DFT results

| formula | symmetry | system | theory | remark | volume per atom [Å3/atom] | measured |
|---|---|---|---|---|---|---|
| rhombohedral I6Na2Np | R-3, #148 | - | r2SCAN+rVV10 | - | 39.3 | - |
| monoclinic As2BaRh2 | C2/c, #15 | - | r2SCAN | - | 22.1 | - |
| orthorhombic Co3CrMn2 | Cmmm, #65 | - | r2SCAN | - | 11.5 | - |
| monoclinic Ga3InSe2Te2 | Cm, #8 | -3% uniaxial deformation along [010] | PET-OMat-S+D3(BJ) (machine-learned potential) | - | 28.0 | - |
| Cd4As2Br3 | Pa-3 | - | SCAN | - | 28.4 | volume = 27.95 Å³/atom (150 K, diffraction) |
| CsHS | I4mm | - | PBE0 | - | 34.2 | - |
| AgCuCdSiTe4 | I-4 | +0.8% biaxial strain in the (001) plane | LDA | - | 28.2 | - |
| Ti2InN | R-3m | - | r2SCAN+SOC | - | 14.3 | - |
| orthorhombic GaGe5NiSc2 | Amm2, #38 | - | r2SCAN | - | 17.6 | - |
| orthorhombic Ni2PdPtV2 | Pmm2, #25 | - | HSE06 | - | 12.6 | - |
| orthorhombic ordered Hf0.3Zr0.7 | Immm, #71 | - | r2SCAN | - | 23.0 | - |
| orthorhombic Fe2O7Zn3 | Cmc21, #36 | - | r2SCAN+U | - | 9.9 | - |
| AuAg2Sn2 | Pmma | - | PBEsol | - | 20.9 | - |
| tetragonal As2CsMg4P | P4/mmm, #123 | at 4.5 GPa | HISS | - | 23.3 | - |
| tetragonal CmTe2O5Br | I4/mmm, #139 | - | r2SCAN+rVV10 | - | 15.0 | - |
| orthorhombic CuMgO4Pt | Imma, #74 | - | r2SCAN | - | 11.1 | - |
| rhombohedral ordered Mg0.5Cd0.5O | R-3m, #166 | (0001) plane strained biaxially by +1% | PET-OMat-S (machine-learned potential) | - | 11.8 | - |
| hexagonal silicon diselenide (SiSe2) | P63/mmc, #194 | - | r2SCAN+D3(BJ) | doubtful: it relaxed to a cell whose proportions differ from the given one's by over 8% | 20.9 | SiSe2 (Ibam): volume = 28.25 Å³/atom (diffraction) |
| trigonal Al4In2N5P | P3m1, #156 | - | PBEsol | - | 13.4 | - |
| rhombohedral GaSb3Se4Te2 | R3m, #160 | (0001) plane strained biaxially by +0.8% | BEEF-vdW | - | 30.3 | - |
| SrCu2GeSb2 | P-3m1 | - | PBEsol | - | 21.8 | - |
| orthorhombic MoNiRuW | Pmm2, #25 | -0.8% uniaxial deformation along [010] | PET-OMat-S (machine-learned potential) | - | 14.1 | - |
| La2PdCuGe2 | P-6m2 | at 1.5 GPa | PBEsol | - | 21.5 | - |
| orthorhombic CoFe2Pd | Cmmm, #65 | - | BLYP | - | 13.3 | - |
| trigonal CaIO6Y | P-31c, #163 | - | r2SCAN | - | 14.0 | - |
| Pd3Si2 | R-3m | +2.4% biaxial strain in the (0001) plane | HSE06 | - | 14.8 | - |
| triclinic Cr6O11 | P-1, #2 | - | r2SCAN+U | - | 9.6 | - |
| tetragonal zirconium germanate (ZrGeO4) | I41/amd, #141 | - | r2SCAN+D3(BJ) | - | 11.7 | ZrGeO4 (I41/a): volume = 10.41 Å³/atom (diffraction) |
| cubic CuMgPdZr | F-43m, #216 | - | r2SCAN | - | 16.8 | - |
| orthorhombic SiTaTi | Fmmm, #69 | - | r2SCAN | - | 15.7 | - |
| tetragonal AgMgP | P4/nmm, #129 | - | r2SCAN0 | - | 17.5 | - |
| Ni2InAlO5 | C2/m | - | r2SCAN+U | - | 10.5 | - |